Simulation summary

Q: What does r2SCAN+rVV10 give for CsInI₄ [P2₁/c, no. 14]?
A: The cesium electric field gradient (Vzz) is -1.93 ×10²¹ V/m², the asymmetry parameter η of the Cs EFG tensor is 0.58, the absolute value of eQV_zz/h at the cesium nucleus is 0.160 MHz, the highest pure quadrupole resonance frequency of cesium is 0.033 MHz, the indium electric field gradient (Vzz) is -2.72 ×10²¹ V/m² and the asymmetry parameter η of the In EFG tensor is 0.34.

Q: What does r2SCAN with spin–orbit coupling give for TlCuHfSe₃ [Cmcm, no. 63] (remark: The undoped crystal's own electrons and holes change the coefficient by 10 μV/K or more up to 10¹⁸ per cm³ at 600 K and up to 10¹⁹ at 900 K, and the second set's often at heavier doping and lower temperature too. Those values hang on the gap, and on giving electrons and holes the same relaxation time. r2SCAN usually makes a gap too narrow. HSE06 gives these bands a gap of 1.19 eV)?
A: The ratio of a-axis electrical conductivity to relaxation time at 600 K without doping is 0.035 ×10¹⁸ per Ω m s, the ratio of a-axis electrical conductivity to relaxation time at 900 K without doping is 0.55 ×10¹⁸ per Ω m s, the intrinsic b-axis conductivity per unit relaxation time (σb/τ) at T = 600 K is 0.00079 ×10¹⁸ per Ω m s, the intrinsic b-axis conductivity per unit relaxation time (σb/τ) at T = 900 K is 0.015 ×10¹⁸ per Ω m s, the undoped electrical conductivity over relaxation time along the c axis at 600 K is 0.0074 ×10¹⁸ per Ω m s and the undoped electrical conductivity over relaxation time along the c axis at 900 K is 0.12 ×10¹⁸ per Ω m s.

Q: What does r²SCAN give for BaCu₂(PO₄)₂ [P-1, no. 2]?
A: The modulus of rigidity (G) is 29.7 GPa, the elastic modulus is 76.1 GPa, the transverse contraction ratio is 0.28, the density ρ is 4.16 g cm⁻³, the bulk modulus (K) is 55.7 GPa and the universal anisotropy is 0.83.

Task: estimate the r²SCAN result for SrAu4Sn [C2/m].
Answer: Fermi-level DOS projected onto Sr 4d orbitals (per eV per Sr atom) 0.43, Fermi-level DOS projected onto Au 5d orbitals (per eV per Au atom) 0.091, Fermi-level DOS projected onto Sn 5s orbitals (per eV per Sn atom) 0.056 and Fermi-level DOS projected onto Sn 5p orbitals (per eV per Sn atom) 0.70

Task: estimate the PBEsol+DMFT at 600 K with a fixed double counting result for Hf₂Ti₃Co₂Pd₁₃ [P4/mmm, no. 123].
Answer: magnetic-ion character at the poorer band edge in DMFT, set to 0 if gapless or if a wide band determines the gap 0.00 %

Q: What does r²SCAN give for the (010) facet of ZnGa₂TeS₃ [P1, no. 1]?
A: The E_surf is 0.49 J/m².

Q: What does a dielectric-dependent hybrid with spin–orbit coupling give for the β-AlₓIn₁₋ₓGaO₃ (x = 0.75)/β-(AlₓGa₁₋ₓ)₂O₃ (x = 0.125) heterojunction on a (010) β-Al₀.₇₅In₀.₂₅GaO₃ substrate?
A: The conduction band offset Ec(second layer) − Ec(first layer) is -0.251 eV, the computed bandgap of the first layer is 5.548 eV and the computed bandgap of the second layer is 5.261 eV.

Task: estimate the r2SCAN+rVV10 result for Al₂SbP [P-4m2, no. 115] (at 300 kelvin).
Answer: 50% quantile of the κL-weighted phonon frequency distribution 63 1/cm and 90% quantile of the κL-weighted phonon frequency distribution 129 1/cm

Task: estimate the GGA-PBEsol result for YGeTaO₆ [P-31m, no. 162].
Answer: E − E(P-31c ordering) 9.096 meV per atom

In the lab, unstrained Si (Fd-3m) shows a thermal conductivity of 150 W/(m K) (bulk) and a thermal conductivity of 145 W/(m K). In the lab, unstrained Si (diamond cubic, Fd-3m) shows a thermal conductivity of 150 W/(m K) (300 K).
Task: estimate the r²SCAN result for hexagonal diamond silicon ((10-10) biaxial strain, ε = -1.5%).
Answer: lowest optical phonon frequency at Γ (imaginary shown as negative) 100.0 1/cm, orientation-averaged phonon thermal conductivity at 300 K 131.1 W m-1 K-1, κ_lat ⊥ c at 300 K 136.3 W m-1 K-1, lattice thermal conductivity κL along c at 300 K 120.5 W m-1 K-1 and average κL at 300 K (isotopically pure) 138.4 W m-1 K-1

Task: estimate the HISS result for SrSn₂NiF₈ [P2/m, no. 10] (in the SrCo₂NiF₈ lattice).
Answer: total magnetic moment per atom 0.17 Bohr magnetons per atom

Task: estimate the r2SCAN+rVV10 result for Cu3AlP2 [Pmm2].
Answer: formation enthalpy -0.27 eV/atom

Q: What does HSE06 with spin–orbit coupling give for n-type carriers in Mg₃ZnSe₄ [P-43m, no. 215]?
A: The maximum power factor per unit relaxation time (PF/τ) at 300 K is 1.8 ×10¹⁰ W/(m K² s), the maximum power factor per unit relaxation time (PF/τ) at 600 K is 4.9 ×10¹⁰ W/(m K² s) and the maximum power factor per unit relaxation time (PF/τ) at 900 K is 8.7 ×10¹⁰ W/(m K² s).

Task: estimate the r²SCAN result for Y₂NiCu₃ [Pmm2, no. 25].
Answer: unscreened intraband plasma energy 4.84 eV, minimum principal-axis bare plasma energy ħω_p,min 4.14 eV, ħω of the lowest plasmon 12.57 eV, −ε′/ε″ (633 nm) 0.58, solar absorptivity of the opaque material 33 % and visible light transmittance of a 10 nm film 32 %

Task: estimate the r²SCAN result for ZnAlAsSe [R3m] (at 300 K).
Answer: κph ∥ a 19 W m-1 K-1, κph ∥ b 19 W m-1 K-1 and lattice thermal conductivity along the c axis 16 W m-1 K-1

In the lab, Os (P63/mmc) shows a = 2.731, c = 4.32 Å (hcp, 293 K).
Task: estimate the revPBE result for Os [P63/mmc].
Answer: a-axis length 2.761 Å and c-axis lattice parameter 4.356 Å

In the lab, Os2B3 (P63/mmc) shows a bulk modulus of 402 GPa (295 K, energy-dispersive XRD in a Paris-Edinburgh cell to 5.4 GPa).
Q: What does GGA-PBEsol give for Os₂B₃ [P6₃/mmc, no. 194]?
A: The bulk modulus B0 is 364 GPa.

Task: estimate the r²SCAN result for Ni3Pt [I4/mmm].
Answer: frequency-pressure slope of the highest phonon mode 2.8 cm-1/GPa, mode Grüneisen parameter γ of the highest optical phonon 2.38, minimum phonon Gruneisen parameter with a low-frequency cutoff of 50 cm-1 2.1 and bulk modulus 225 GPa

Q: What does HSE06 with spin–orbit coupling give for electrons in Sr4Al6O12Te [I-43m]?
A: The S at carrier concentration 1e+18 cm⁻³ and T = 300 K is -369 uV/K, the S at carrier concentration 1e+19 cm⁻³ and T = 300 K is -182 uV/K and the S at carrier concentration 1e+20 cm⁻³ and T = 300 K is -54 uV/K.

Task: estimate the r2SCAN+rVV10 result for CuInSiTe₄ [I-4, no. 82].
Answer: 16 component of the elastic stiffness tensor in Voigt notation -1.0 GPa

Q: What does r2SCAN with HSE06 band edges give for a vanadium-on-Zn substitution in ZnBe₂Se₃ [Cc, no. 9] (in the growth limit that most favours this defect)?
A: The energy of formation for net charge +2 with the electron chemical potential at the VBM is 0.44 eV, the energy of formation for net charge +1 with the electron chemical potential at the VBM is 0.00 eV, the energy of formation for net charge 0 with the electron chemical potential at the VBM is 1.40 eV, the energy of formation for net charge -1 with the electron chemical potential at the VBM is 4.54 eV, the energy of formation for net charge -2 with the electron chemical potential at the VBM is 8.59 eV and the energy of formation for net charge -3 with the electron chemical potential at the VBM is 12.38 eV.

Task: estimate the r2SCAN+rVV10 result for C13H14BrCuN3O6 [P-1].
Answer: average QTAIM charge of N -0.57 e, average QTAIM charge of H 0.25 e, average QTAIM charge of Cu 1.16 e, average QTAIM charge of C 0.20 e, average QTAIM charge of O -0.91 e and average QTAIM charge of Br -0.09 e

Q: What does r2SCAN+U give for the (102) facet of Ba₂YFe₃O₈ [P4/mmm, no. 123] (terminated by half a layer of FeO over Ba, from the bulk band edges)?
A: The surface EA is 3.10 eV.

Q: What does GGA-PBEsol give for Y₃Sc₂AlN₆ [P4/mmm, no. 123]?
A: The elastic stiffness constant C44 is 140.5 GPa, the Poisson's ratio (Voigt–Reuss–Hill average) is 0.202, the polycrystalline longitudinal elastic wave velocity vl is 8.450 km s⁻¹, the aggregate shear-wave velocity VS is 5.162 km s⁻¹ and the Debye temperature from elastic constants is 730.4 K.